First-principles data

Within DFT-r2SCAN, the molybdenum nickel iridium nitride Mo6Ni3IrN2 (P21, monoclinic) is found to have an ωp of 1.72 eV, a root-mean-square Fermi velocity of 1.48 ×10⁵ m/s, a figure of merit ρ0λ of 26.4 ×10⁻¹⁶ Ω m², a lowest free-carrier plasma energy of 1.62 eV, a ħω_p (max) of 1.84 eV and a resistivity scaling figure of merit ρλ for the best axis of 23.6 ×10⁻¹⁶ Ω m². Within DFT-r2SCAN, the Sc-Ti-In compound ScTi2In (Cmcm, orthorhombic) is found to have an ωp of 2.26 eV, a root-mean-square Fermi velocity of 2.91 ×10⁵ m/s, a figure of merit ρ0λ of 29.8 ×10⁻¹⁶ Ω m², a lowest free-carrier plasma energy of 1.85 eV, a ħω_p (max) of 2.45 eV and a resistivity scaling figure of merit ρλ for the best axis of 25.8 ×10⁻¹⁶ Ω m². the scandium zirconium carbide ScZrC (C2/m, monoclinic) was studied in DFT-r2SCAN, where its ωp equals 3.01 eV, its root-mean-square Fermi velocity equals 3.08 ×10⁵ m/s, its figure of merit ρ0λ equals 17.8 ×10⁻¹⁶ Ω m², its lowest free-carrier plasma energy equals 1.73 eV, its ħω_p (max) equals 3.57 eV and its resistivity scaling figure of merit ρλ for the best axis equals 13.0 ×10⁻¹⁶ Ω m². Within DFT-r2SCAN, the zirconium rhodium arsenide Zr3Rh4As4 (Pm, monoclinic) is found to have an ωp of 1.89 eV, a root-mean-square Fermi velocity of 1.90 ×10⁵ m/s, a figure of merit ρ0λ of 28.9 ×10⁻¹⁶ Ω m², a lowest free-carrier plasma energy of 1.39 eV, a ħω_p (max) of 2.42 eV and a resistivity scaling figure of merit ρλ for the best axis of 19.6 ×10⁻¹⁶ Ω m². Ac3PN5 (I4/mcm, tetragonal) was studied in DFT-r2SCAN, where its ωp equals 1.85 eV, its root-mean-square Fermi velocity equals 2.61 ×10⁵ m/s, its figure of merit ρ0λ equals 42.7 ×10⁻¹⁶ Ω m², its lowest free-carrier plasma energy equals 1.27 eV, its ħω_p (max) equals 2.08 eV and its resistivity scaling figure of merit ρλ for the best axis equals 36.9 ×10⁻¹⁶ Ω m². the Au-Zn-Ga compound AuZnGa2 (P21/m, monoclinic) was studied in DFT-r2SCAN, where its ωp equals 6.20 eV, its root-mean-square Fermi velocity equals 10.2 ×10⁵ m/s, its figure of merit ρ0λ equals 13.7 ×10⁻¹⁶ Ω m², its lowest free-carrier plasma energy equals 5.67 eV, its ħω_p (max) equals 6.65 eV and its resistivity scaling figure of merit ρλ for the best axis equals 12.1 ×10⁻¹⁶ Ω m². Within DFT-r2SCAN, Ti2ReOs (Fm-3m) is found to have an ωp of 6.50 eV, a root-mean-square Fermi velocity of 5.98 ×10⁵ m/s and a figure of merit ρ0λ of 7.70 ×10⁻¹⁶ Ω m². Within DFT-r2SCAN, tetragonal BaNi2As2 (I4/mmm) is found to have an ωp of 4.57 eV, a root-mean-square Fermi velocity of 4.79 ×10⁵ m/s, a figure of merit ρ0λ of 11.6 ×10⁻¹⁶ Ω m², a lowest free-carrier plasma energy of 2.73 eV, a ħω_p (max) of 5.25 eV and a resistivity scaling figure of merit ρλ for the best axis of 8.92 ×10⁻¹⁶ Ω m². Experimentally, it has a plasma energy of 4.33 eV (single crystal, in the basal plane, 300 K, reflectance). the potassium plutonium vanadium sulfide K2Pu2VS6 (C2/m, monoclinic) was studied in r²SCAN+rVV10, where its ωp equals 0.24 eV, its root-mean-square Fermi velocity equals 0.59 ×10⁵ m/s, its figure of merit ρ0λ equals 606 ×10⁻¹⁶ Ω m², its lowest free-carrier plasma energy equals 0.06 eV, its ħω_p (max) equals 0.39 eV and its resistivity scaling figure of merit ρλ for the best axis equals 239 ×10⁻¹⁶ Ω m². Within DFT-r2SCAN, the Mo-Rh-Cu compound MoRh2Cu (I4/mmm, tetragonal) is found to have an ωp of 5.35 eV, a root-mean-square Fermi velocity of 5.39 ×10⁵ m/s, a figure of merit ρ0λ of 9.81 ×10⁻¹⁶ Ω m², a lowest free-carrier plasma energy of 5.14 eV, a ħω_p (max) of 5.75 eV and a resistivity scaling figure of merit ρλ for the best axis of 7.75 ×10⁻¹⁶ Ω m². Within DFT-r2SCAN, the gadolinium nickel boride Gd3Ni7B2 (P63/mmc, hexagonal) is found to have an ωp of 2.34 eV, a root-mean-square Fermi velocity of 2.64 ×10⁵ m/s, a figure of merit ρ0λ of 25.1 ×10⁻¹⁶ Ω m², a lowest free-carrier plasma energy of 2.28 eV, a ħω_p (max) of 2.46 eV and a resistivity scaling figure of merit ρλ for the best axis of 24.6 ×10⁻¹⁶ Ω m². Within DFT-r2SCAN, PdIn2Sn2 (I41/amd) is found to have an ωp of 5.68 eV, a root-mean-square Fermi velocity of 8.50 ×10⁵ m/s, a figure of merit ρ0λ of 13.9 ×10⁻¹⁶ Ω m², a lowest free-carrier plasma energy of 4.82 eV, a ħω_p (max) of 6.06 eV and a resistivity scaling figure of merit ρλ for the best axis of 12.4 ×10⁻¹⁶ Ω m².